r2SCAN meta-GGA predicts that Hf2 Li1 N3 (#71) has a density of 9.93 g/cm^3, a signed distance to the hull of all other phases (positive above) of -103 meV/atom and a crystal binding energy relative to isolated atoms of 6.56 eV per atom.

AMSET (r2SCAN's bands fitted to HSE06's, with spin-orbit coupling) gives Al4 Ga2 O9 (#15) (temperature: 300, bands: hse06, carriers: holes, doping: 19) a POP share of the total hole scattering rate at room temperature (pure crystal) of 94 %, a 1/τ$_{POP}$ (holes, pure crystal, 300 K) of 35.2 per ps, a hole mobility at p = 10¹⁹ cm⁻³ and 300 K (AMSET) of 8 cm²/(V s), an AMSET-predicted p-type electrical conductivity at a carrier density of 10¹⁹ cm⁻³ and T = 300 K of 13 S/cm and an AMSET-predicted Seebeck coefficient α at n$_{h}$ = 10¹⁹ cm⁻³ and T = 300 K of 500 μV/K.

r2SCAN+U predicts that Ag1 Ni3 O4 (#65) has a magnetization M of 0.00 Bohr magnetons per atom.

r2SCAN+rVV10 gives K1 Rb1 Se2 (#189) a computed Kane parameter E$_{p}$ for the transition across the lowest direct bandgap of 0.12 eV.

r2SCAN+rVV10 gives Cl1 K1 Rb1 (#160) an isolated-layer ionization energy IE (work function if metallic) of 2.88 eV, a work function difference ΔΦ between the two faces of a free-standing layer of 0.12 eV, a computed band gap shift of the free-standing single layer relative to the bulk of 0.00 eV, a net magnetic moment per unit area of a freestanding monolayer of 0 μB per nm² and an E$_{exf}$ of 27.8 meV/Å².

HSE06 hybrid DFT predicts that Cu1 Li1 O4 Rb4 (#12) has a computed bandgap energy of 2.49 eV.

DFT-LDA predicts that Al2 As3 In2 Sb1 (#6) has an E$_{f}$ of -0.26 eV per atom.

a learned potential, quasi-harmonic to first order, on a structure that the potential relaxed and DFT didn't gives Cd1 Dy1 Pd2 (#225) an orientationally averaged coefficient of linear thermal expansion α at room temperature from a machine-learned interatomic potential of 14.6 ×10⁻⁶ K⁻¹, a linear thermal expansivity α averaged over 300–1000 K with a machine-learned force field of 14.9 ×10⁻⁶ K⁻¹, a mean Grüneisen constant at room temperature using a machine-learned force field of 2.23, a (∂P/∂T)_V at room temperature from a machine-learned interatomic potential of 4.83 MPa/K, a linear thermal expansion coefficient along the a axis at room temperature from a machine-learning potential of 14.6 ×10⁻⁶ K⁻¹ and an α$_{b}$ (300 K, MLIP) of 14.6 ×10⁻⁶ K⁻¹.

rev-vdW-DF2 gives Br6 Li2 Pd1 (#162) a computed direct gap E$_{g}$^dir of 1.10 eV.

r2SCAN+rVV10 predicts that Ba4CaS5 (R-3m) (gap: HSE06, wavelength: 589, thickness: 500) has a computed Kane parameter E$_{p}$ for the transition across the lowest direct bandgap of 2.36 eV.

r2SCAN+rVV10 predicts that Te1 Ti1 Zr1 (#129) has a density of 6.37 g/cm^3, a crystal binding energy relative to isolated atoms of 5.10 eV per atom and a DOS at E$_{F}$ of 0.48 per eV per atom.

HSE06 hybrid DFT gives Ag1 Sc1 Se2 (#19) a computed direct gap E$_{g}$^dir of 1.67 eV.

r2SCAN meta-GGA predicts that ZnGa2P4 (Pna21) has a computed direct gap E$_{g}$^dir of 1.84 eV.

r2SCANh gives Li4 O5 W1 (#2) a computed direct gap E$_{g}$^dir of 4.92 eV, a computed band gap with SOC of 4.82 eV, a density of 5.51 g/cm^3 and a signed distance to the hull of all other phases (positive above) of -48 meV/atom. In experiments on it, the optical gap is 4.12 eV (powder, absorption onset in UV-Vis diffuse reflectance).

r2SCAN meta-GGA gives NaTcO3 (Pm-3m) a volume of 11.2 A^3/atom.

r2SCAN meta-GGA gives cadmium metagermanate ilmenite a minimum eigenvalue of the hole effective-mass tensor of 2.31 m_e, a maximum eigenvalue of the hole effective-mass tensor of 3.94 m_e, a vertical energy spacing from the valence band edge to the next band below of 0.34 eV, a minimum energy separation to the next conduction band for states near the CBM of 4.17 eV and a closest approach in energy of the top valence band to the next lower band around the VBM of 0.00 eV.